Calculated properties

YPS (Pnma, no. 62), at 300 K; r2SCAN meta-GGA; median free path (heat carriers) 26 nm; median speed (heat carriers) 3.0 km/s; median lifetime (heat carriers) 8.2 ps
HfTiZn (P4/nmm); r2SCAN meta-GGA; volume 17.8 Å³ per atom
Zr3Y4O12 (P-1, no. 2), zirconium self-interstitial; HSE06 hybrid DFT; transition level above valence band (+1/0) 5.07 eV; transition level above valence band (0/-1) 5.30 eV; transition level above valence band (-1/-2) 5.70 eV; transition level below conduction band (-1/-2) 0.13 eV
YTe2 (Immm, no. 71), spin-orbit: if heavy; Eliashberg theory (on r2SCAN's linear response, with PBEsol's spin-orbit correction); superconducting temperature by isotropic Eliashberg theory 0.1 K; superconducting temperature by anisotropic Eliashberg theory in r2SCAN, with any correction for spin-orbit coupling 1.0 K; electron-phonon coupling λ 0.39; logarithmic mean energy of the phonons that couple in r2SCAN, with any correction for spin-orbit coupling 9.8 meV; Sommerfeld coefficient γ in r2SCAN, with any correction for spin-orbit coupling 2.79 mJ/(mol K²); London penetration depth without defects in r2SCAN, with any correction for spin-orbit coupling 66 nm
PtRhScMg(110) slab (F-43m, no. 216), 4.5 Å film; r2SCAN meta-GGA; mean distance to the nearest neighbour 2.621 Å; distance between the film's outermost nuclei 2.530 Å; shortest distance between two atoms 2.562 Å
BaCu (P63/mmc); r2SCAN+rVV10; states at the Fermi level 0.51 per eV per atom
IrRuTi4Si4 (C2/m, no. 12); DFT (PBEsol); formation energy -0.83 eV per atom
Co5Zr (F-43m, no. 216), -3.6% uniaxial strain along [111]; r2SCAN meta-GGA; density of states within about 0.2 eV of the Fermi level 0.942 states/eV per atom; spin polarisation near the Fermi level -60.80 %; largest spin moment on one atom 1.870 μB; orbital moment of the most magnetic element 0.082 μB; energy relative to the unstrained cell 10.53 meV/atom; uniaxial stress, positive in tension -7.546 GPa
ordered In0.2Ga0.8Sb (R3m, no. 160), at 1.5 GPa; r2SCAN meta-GGA; lowest optical phonon at the zone centre (negative if imaginary) 29.51 cm⁻¹
La2Mg16Al (R3m); r2SCAN meta-GGA; elastic constant (C11) 87.2 GPa; elastic constant (C12) 22.0 GPa; elastic constant (C13) 14.3 GPa; elastic constant (C33) 95.5 GPa; elastic constant (C44) 34.0 GPa; elastic constant (C14) -1.6 GPa
film of Pm-3m TmMg (111) on I4122 CdAs2 (100); r2SCAN+rVV10 (remark: this method failed a lab check: work of separation); work of separation 3.25 J/m²
Y2SrS4 (Pnma, no. 62), at 600 K; r2SCAN meta-GGA; lattice thermal conductivity within one 100 nm grain (a) 0.73 W/(m K); lattice thermal conductivity within one 100 nm grain (b) 1.7 W/(m K); lattice thermal conductivity within one 100 nm grain (c) 0.96 W/(m K)
ordered Si0.75Sn0.25 (I4/mmm, no. 139); HSE06 hybrid DFT; density of states within about 0.2 eV of the Fermi level 0.434 states/eV per atom; mean Fermi velocity 14.67 10⁵ m/s
AuAgLa2 (R-3m, no. 166); AM05; density of states within about 0.2 eV of the Fermi level 1.091 states/eV per atom; mean Fermi velocity 3.061 10⁵ m/s
La3Tl2Sn5 (Cmmm); r2SCAN meta-GGA; states at Fermi level with spin-orbit coupling 0.57 per eV per atom
ordered Ga0.25In0.75P0.25As0.75 (Pmm2, no. 25); HSE06 hybrid DFT; density 5.293 g/cm³; mean distance to the nearest neighbour 2.525 Å; lattice constant a 4.193 Å; lattice constant b 8.437 Å; lattice constant c 5.940 Å; mean distance from In to its 4 nearest neighbours 2.616 Å
DyKSiSe4 (P21, no. 4); r2SCAN+rVV10; electrons per atom (filled shells, K 3p) 6.0; band centre from the valence band top (filled shells, K 3p) -13.25 eV; electrons per atom (filled shells, Dy 5d) 1.8; electrons per atom (filled shells, Si 3p) 2.3; electrons per atom (filled shells, Se 4p) 4.7; band centre from the valence band top (filled shells, Se 4p) -1.90 eV
Rb3SBr (Pnma, no. 62); r2SCAN+rVV10; formation energy -1.50 eV per atom
Sn3Se5 (Pm, no. 6); r2SCAN+rVV10; volume 26.5 Å³ per atom
ordered Al0.75In0.25N (P-43m, no. 215); RPA@r2SCAN; formation energy -1.14 eV per atom
Ag6LaCa2 (P6/mmm, no. 191); r2SCAN meta-GGA; field gradient Vzz (Ca) 0.12 ×10²¹ V/m²; field gradient's asymmetry (Ca) 0.00; quadrupole coupling size (Ca) 0.121 MHz; highest NQR line (Ca) 0.026 MHz; field gradient Vzz (La) 3.11 ×10²¹ V/m²; field gradient's asymmetry (La) 0.00
AgK2CsO (P4/mmm, no. 123); r2SCAN+rVV10; electron effective mass 0.43 electron masses
film of Pm-3m Ni3Ge (100) on P4/ncc Sr3SiO5 (100); r2SCAN+rVV10 (remark: this method failed a lab check: work of separation); work of separation 1.17 J/m²
C6H4IN3 (P21/c, no. 14); r2SCAN+rVV10; volume 11.7 Å³ per atom; vs measured: volume = 12.13 Å³/atom (120 K, diffraction)
Ta3SBr7 (Cm, no. 8), conduction electrons; r2SCAN + SOC (remark: The undoped crystal's own electrons and holes change the coefficient by 10 μV/K or more up to 10¹⁹ per cm³ at 900 K, and the second set's often at heavier doping and lower temperature too. Those values hang on the gap, and on giving electrons and holes the same relaxation time. r2SCAN usually makes a gap too narrow. HSE06 gives these bands a gap of 1.58 eV); highest power factor over relaxation time (300 K) 9.6 ×10¹⁰ W/(m K² s); highest power factor over relaxation time (600 K) 12 ×10¹⁰ W/(m K² s); highest power factor over relaxation time (900 K) 10 ×10¹⁰ W/(m K² s)
Sr4N2S (Cmcm); r2SCAN meta-GGA; electron density of states mass 0.33 m_e; effective density of conduction states at 300 K 4.8e+18 per cm³; distance to the next conduction band 0.59 eV; hole mass 1.4 m_e; hole density of states mass 1.7 m_e; effective density of valence states at 300 K 5.5e+19 per cm³
Al3BN4 (P-43m, no. 215), at 6 GPa; HSE06 hybrid DFT; theoretical band gap 4.67 eV
GaZnCuSe3 (Cm, no. 8); r2SCAN + SOC (remark: The undoped crystal's own electrons and holes change the coefficient by 10 μV/K or more up to 10¹⁸ per cm³ at 600 K and up to 10¹⁹ at 900 K, and the second set's often at heavier doping and lower temperature too. Those values, of which some even have their sign reversed, hang on the gap, and on giving electrons and holes the same relaxation time. r2SCAN usually makes a gap too narrow. HSE06 gives these bands a gap of 1.17 eV); undoped Seebeck coefficient (300 K) -455 μV/K; undoped Seebeck coefficient (600 K) -227 μV/K; undoped Seebeck coefficient (900 K) -159 μV/K
Be2CdF6 (C2/c, no. 15); r2SCAN meta-GGA; r2SCAN gap without the coupling 5.87 eV
NbMo2Ge6 (C222); r2SCAN meta-GGA; mean Bader charge (Nb) 0.95 e; mean Bader charge (Mo) 0.41 e; mean Bader charge (Ge) -0.30 e
Au4Cu2Ca (I4/mmm, no. 139); r2SCAN meta-GGA; resistivity times mean free path along worst axis 13.9 ×10⁻¹⁶ Ω m²
Ti8GeSi7 (P-1); r2SCAN meta-GGA; states at the Fermi level per eV per atom of its element (Ti 3d) 0.41; states at the Fermi level per eV per atom of its element (Ge 4s) 0.003; states at the Fermi level per eV per atom of its element (Ge 4p) 0.045; states at the Fermi level per eV per atom of its element (Si 3p) 0.042